Calculated properties

formula; symmetry; case; method; result; measured
wulfenite (lead molybdate); -; at 300 K; DFT (r2SCAN); "phononic part of the thermal conductivity for heat flow along the crystallographic a axis 1.4 W/m·K; LTC along the b-axis 1.4 W/m·K; lattice part of the thermal conductivity along c 1.2 W/m·K"; thermal conductivity = 1.5 W/(m K) (295 K, quoted from Pinnow et al.), thermal conductivity = 1.5 W/(m K) (along c)
HfRh4Ag2Si; P4/mmm; -; DFT (r2SCAN); formation energy -0.41 eV atom⁻¹; -
CaMg2F6; C2/m; -; DFT (r2SCAN); "number of electrons in occupied 2p states per F atom 5.8; occupied F 2p band centre relative to the VBM -1.13 eV"; -
CsRbPaBr6; P-31c; -; r2SCAN+rVV10; c-axis electron effective mass 42 m₀; -